Computed values

Calculations on Br6SnTlY (No. 163) with HSE06 yield a computed band gap Eg of 3.82 eV. Calculations on N2S3Sm4 (No. 12) with HSE06 (remark: 4f levels left out) yield a computed band gap Eg of 2.12 eV. With HSE06, we obtain for molybdenum sulfoselenide (MoSeS) (No. 164) a computed band gap Eg of 0.99 eV. In the lab, MoSeS (P3m1) shows an optical gap of 1.78 eV (film, 1 layer, 0 K, photoluminescence of the neutral exciton). Calculations on S2TeY2 (No. 71) with HSE06+D3 yield a computed band gap Eg of 2.47 eV. Calculations on a 2D sheet of ordered W0.5Mo0.5S2 with HSEsol yield a computed band gap Eg of 2.18 eV. Calculations on the (10-10) surface of Mg3Y3RhPd2 (P-62m) (6.3 Å film) with HSE06 yield a computed band gap Eg of 0.00 eV. Calculations on MgSnZn2Te4 (I-4) (on the lattice of CdSnZn2Te4) with HSE12+SOC yield a computed band gap Eg of 1.34 eV. With r2SCAN+rVV10, we obtain for C20H14BN (No. 4) a computed band gap Eg of 2.26 eV. Calculations on RuTi2Zn (No. 123) with r2SCAN yield a computed band gap Eg of 0.00 eV. With PBEsol+DMFT, we obtain for layered perovskite MoO4Sr2 (under uniaxial strain of +2% in the [001] direction) a computed band gap Eg of 0.00 eV. In experiments on unstrained MoO4Sr2 (I4/mmm), the band gap is 0 eV (a metal, no gap). With HSE06, we obtain for C16H26N2O7 (No. 1) a computed band gap Eg of 5.39 eV. Calculations on GaYZr2 (No. 63) with r2SCAN yield a computed band gap Eg of 0.00 eV. With r2SCAN, we obtain for ordered Hg2NI0.25Cl0.75 (No. 164) a computed band gap Eg of 1.19 eV. Calculations on CdAlSbTe (Pmm2) with HSE06 yield a computed band gap Eg of 0.96 eV. Calculations on AsP2Sr3 (No. 189) with HSE06 yield a computed band gap Eg of 1.07 eV. Calculations on BaAl2Ti2O8 (P-3) with r2SCAN yield a computed band gap Eg of 5.29 eV.